an estimate of Ce³⁺'s light (r²SCAN+U ΔSCF and a learned potential's force constants) predicts that LaMgSiPS6 in R3 has a Ce(III) luminescence Stokes shift (est.) of 0.37 eV and a predicted full width at half maximum of each of the two Ce³⁺ emission sub-bands at room temperature of 237 meV. an estimate of Ce³⁺'s light (PBEsol ΔSCF and a learned potential's force constants) gives Y2ZrO5 in C2/c (remark: in a strongly distorted host) a Ce(III) luminescence Stokes shift (est.) of 0.28 eV and a predicted full width at half maximum of each of the two Ce³⁺ emission sub-bands at room temperature of 222 meV. an estimate of Ce³⁺'s light (r²SCAN+U ΔSCF and a learned potential's force constants) gives Gd10Lu3Sc3O24 in P-1 a Ce(III) luminescence Stokes shift (est.) of 0.26 eV and a predicted full width at half maximum of each of the two Ce³⁺ emission sub-bands at room temperature of 219 meV. an estimate of Ce³⁺'s light (r²SCAN+U ΔSCF and a learned potential's force constants) predicts that BaLuGaO2Se2 in Pnma has a Ce(III) luminescence Stokes shift (est.) of 0.35 eV and a predicted full width at half maximum of each of the two Ce³⁺ emission sub-bands at room temperature of 249 meV. an estimate of Ce³⁺'s light (r²SCAN+U ΔSCF and a learned potential's force constants) predicts that Rb2GdThO3N in Pm has a Ce(III) luminescence Stokes shift (est.) of 0.36 eV and a predicted full width at half maximum of each of the two Ce³⁺ emission sub-bands at room temperature of 257 meV.